Computed values

1. rhombohedral Pt2Cu4Al9 (R3), neutral Al-site vacancy (site 4 of 5), 30 atoms per supercell: r2SCAN+D3(BJ) mean density of states in a window of roughly ±0.4 eV centred on EF 0.194 states/eV per atom
2. orthorhombic Ti2Rh3Ir3 (Pmmm): r2SCAN N(EF) with SOC 0.69 per eV per atom, E_coh with spin-orbit coupling 6.26 eV per atom
3. trigonal MgCd2HgSe4 (P3m1): r2SCAN-L conduction-band effective mass 0.08 mₑ
4. triclinic Fe3MoO6 (P-1): r2SCAN+U bulk modulus B0 207 GPa
5. monoclinic Ca2CuAg (P2_1/m): r2SCAN (remark: metallic, and in good metals electrons carry most of the heat) K/μ 2.25, vl 3.89 km s⁻¹, vt 2.06 km s⁻¹, average elastic wave velocity vm 2.30 km s⁻¹, Debye temp. 233 K, minimum phonon thermal conductivity 0.52 W m⁻¹ K⁻¹
6. tetragonal Ba2AuZn4Ge3 (P-4m2): r2SCAN interband ε2 at 3 eV 16, interband ε2 at 5 eV 6.8
7. orthorhombic La3Ni2O7 (Cmcm): r2SCAN V/N 12.6 Å^3/atom; vs observed: volume 12.56 Å³/atom (diffraction)
8. rhombohedral CuPO3 (R-3): r2SCAN shifted to the HSE06 gap n∞ 1.65, ion-clamped dielectric constant 2.72, 589 nm refractive index 1.68, birefringence in the long-wavelength limit 0.041, Δn at 589 nm 0.044, Abbe number 27
9. TaV3O10 (Pc): r2SCAN+U with the gap of HSE06, with independent particles film k at 248 nm 1.49, real part of the film's complex refractive index at 248 nm 2.72
10. cubic TaRuCoZn (F-43m): PBEsol ΔHf -0.30 eV per atom
11. orthorhombic NbVFe (Amm2): r2SCAN bulk modulus B0 178 GPa
12. rhombohedral B3Al2N3P2 (R3m): HSE06 computed band gap 0.00 eV
13. CrB(021) on an AlNbO4(001) substrate: r2SCAN+rVV10 minimum interfacial distance 1.92 angstrom, interfacial dipole 0.807 eV
14. triclinic FeRu4Ir7 (P-1): r2SCAN distance between nearest iridium atoms 2.67 angstrom, Ru–Ir nearest-neighbor distance 2.67 angstrom, Fe–Ir nearest-neighbor distance 2.68 angstrom
15. orthorhombic SrHfO3 (Pnma), O-site vacancy, 4c site (0.48, 0.25, 0.57): HSE06 (remark: further charges may be stable) 300 K emission peak width (FWHM) for capture of a VBM hole by the +1 charge state 0.63 eV
16. monoclinic PbTh(AsO4)2 (C2/m): r2SCAN principal EFG component Vzz at the As site -7.98 ×10²¹ V/m², quadrupole asymmetry parameter for arsenic 0.35, abs(CQ) for As 60.0 MHz, highest ν_NQR(As) 30.6 MHz
17. orthorhombic Mg3Sn5 (Cmmm): r2SCAN 450 nm reflectance 80 %, 550 nm reflectance 79 %, 633 nm reflectance 82 %, 650 nm reflectance 83 %
18. amorphous Si0.812N0.188:H (31 at.% H, 2.288 g/cc): r2SCAN+rVV10 (remark: a learned potential made the glass) elastic modulus 98.393 GPa, average bond length 2.133 angstrom, ΔE_form -0.073 eV per atom, scalar pressure 5.420 GPa
19. Na2RhSbSe4 (P2/m), 1 + 1 superlattice: r2SCAN ΔHf -0.70 eV per atom
20. rhombohedral Au3SnBi3 (R-3), 119Sn Mössbauer spectrum: r2SCAN+rVV10 tin isomer shift referenced to SnO2 or CaSnO3 2.58 mm/s, Sn quadrupole splitting -0.33 mm/s, principal EFG component Vzz at the Sn site 3.97 ×10²¹ V/m², quadrupole asymmetry parameter for tin 0.00
21. orthorhombic La3Ga2Al3 (Cmcm): r2SCAN color coordinate L* 76, color coordinate a* 1, CIELAB b* (+ yellow, − blue) 0.00, chroma C* 1
22. rhombohedral Pt (R-3m), (0001) biaxial strain, ε = -1%: MS2 mean density of states in a window of roughly ±0.2 eV centred on EF 1.608 states/eV per atom, average Fermi velocity 4.073 10⁵ m/s
23. hexagonal MgGa2 (P6/mmm): r2SCAN bandwidth of hyperbolic dispersion 0.00 eV, mean imaginary part of the interband dielectric function from 800 to 2500 nm 52
24. tetragonal Y2ZrSi2 (P4/mbm): r2SCAN mean atoms-in-molecules (AIM) basin volume for Y 16.6 Å³, mean atoms-in-molecules (AIM) basin volume for Zr 23.6 Å³, mean atoms-in-molecules (AIM) basin volume for Si 27.5 Å³
25. hexagonal SrP (P-62m), Si substituting for P (site 1 of 2), substitution level 1/18: vdW-DF (remark: doubtful: the moment doesn't fit the electron count, so bands are partly filled on this k-mesh) total spin magnetic moment of the cell 0.500 Bohr magnetons, maximum spin magnetic moment on a single atom 0.190 Bohr magnetons
26. orthorhombic ZrVCr (Imma): r2SCAN G 24.2 GPa, Young's modulus E 67.2 GPa, Poisson's ratio (μ) 0.39, theoretical density 6.52 g/cm3, bulk modulus 99.4 GPa, elastic anisotropy index Aᵁ 0.68
27. Cu2B2SeS3 (C2), Ho on Cu's site, in the growth that favours it most: r2SCAN with HSE06 band edges (remark: further charges may be stable) formation energy at the VBM for charge state +2 2.24 eV, formation energy at the VBM for charge state +1 3.73 eV, formation energy at the VBM for charge state 0 5.28 eV, formation energy at the VBM for charge state -1 7.70 eV, formation energy at the VBM for charge state -2 10.02 eV
28. Eu6NbO12 (R-3): r2SCAN μ0M 1.51 T, spin polarisation at the Fermi level 100 %
29. C11H9Cl2NO5 (P-1): r2SCAN+rVV10 mean atoms-in-molecules (AIM) basin volume for C 8.8 Å³, mean atoms-in-molecules (AIM) basin volume for H 3.9 Å³, mean atoms-in-molecules (AIM) basin volume for O 16.4 Å³, mean atoms-in-molecules (AIM) basin volume for N 13.0 Å³, mean atoms-in-molecules (AIM) basin volume for Cl 27.9 Å³
30. tetragonal SrMgCuGe2 (I-4m2): r2SCAN ratio of absorption cross-section to particle volume for a small sphere suspended in water at wavelengths of 400 to 700 nm 14 μm²/μm³, ratio of absorption cross-section to particle volume for a small sphere suspended in water at wavelengths of 700 to 1350 nm 9.7 μm²/μm³
31. orthorhombic Cu2AlSe3 (Imm2): r2SCAN+rVV10 magnetic moment per atom 0.00 μB/atom
32. W3MoC4 (P-6m2), (11-20) surface, 4.3 Å film: rev-vdW-DF2 (remark: doubtful: it includes the strain energy of another functional's geometry) surface energy 4.19 J/m²